Simulation summary

## Ba2ZrVS6 [Fm-3m]
r²SCAN results
volume: 23.3 Å³/atom

## lithium triniobate (LiNb3O8) [P2_1/c]
MACE-MPA-0 (machine-learned potential) results
volume: 12.2 Å³/atom
expt.: volume = 11.39 Å³/atom (diffraction)

## Na2Tl2CoF6 [C2/m]
r²SCAN+U results
volume: 16.2 Å³/atom

## Hf3ReRh2 [P4/mmm]
r²SCAN results
volume: 17.2 Å³/atom

## WPd2NiGe2 [P-4m2]
PBEsol results
volume: 14.6 Å³/atom

## Ca2PtGa10 [I4/mmm]
r²SCAN results
volume: 19.2 Å³/atom

## C26H32Cl2MnN4O2 [P-1]
r²SCAN+rVV10 results
volume: 9.0 Å³/atom

## GaAl2P3 [P3m1], uniaxial [0001] strain of +2%
GFN1-xTB (tight binding) results
volume: 22.0 Å³/atom

## Na2LiTaS4 [P-42m]
r²SCAN results
volume: 36.1 Å³/atom

## NiInBi [P6_3mc]
r²SCAN+rVV10 results
volume: 21.8 Å³/atom

## Hf2InN [R-3m]
r²SCAN results
volume: 16.8 Å³/atom

## LuPt2B [P6222]
r²SCAN results
volume: 15.8 Å³/atom

## Ag3InAl2Se6 [I-4]
r²SCAN results
volume: 25.7 Å³/atom

## Sc2HfGa5 [I4mm]
r²SCAN results
volume: 17.9 Å³/atom

## IrCo2PtAl4 [R-3m]
HISS results
remark: doubtful
volume: 13.1 Å³/atom

## Cs3AuF6 [P-1], at 4 GPa
HSE06 results
volume: 20.6 Å³/atom

## Sc3TiPd4 [I4/mmm]
PBEsol results
volume: 16.9 Å³/atom

## ordered Si0.5Ge0.375Sn0.125 [Pmm2], ε_biax = +1.5% in the (010) plane
r²SCAN results
volume: 23.2 Å³/atom

## Pd8Ga2Bi [C2/m]
r²SCAN results
volume: 15.9 Å³/atom

## RbKCeF6 [P-31c]
r²SCAN results
volume: 21.9 Å³/atom

## Ni4Pd4Pt [I4/mmm]
r²SCAN results
volume: 13.2 Å³/atom

## Sr4Bi2O [I4/mmm]
LDA results
volume: 29.5 Å³/atom

## zinc hexafluorotitanate (ZnTiF6) [R-3]
r²SCAN results
volume: 12.9 Å³/atom

## Ba2Cu2UTe5 [C2/m]
r²SCAN+rVV10 results
volume: 31.1 Å³/atom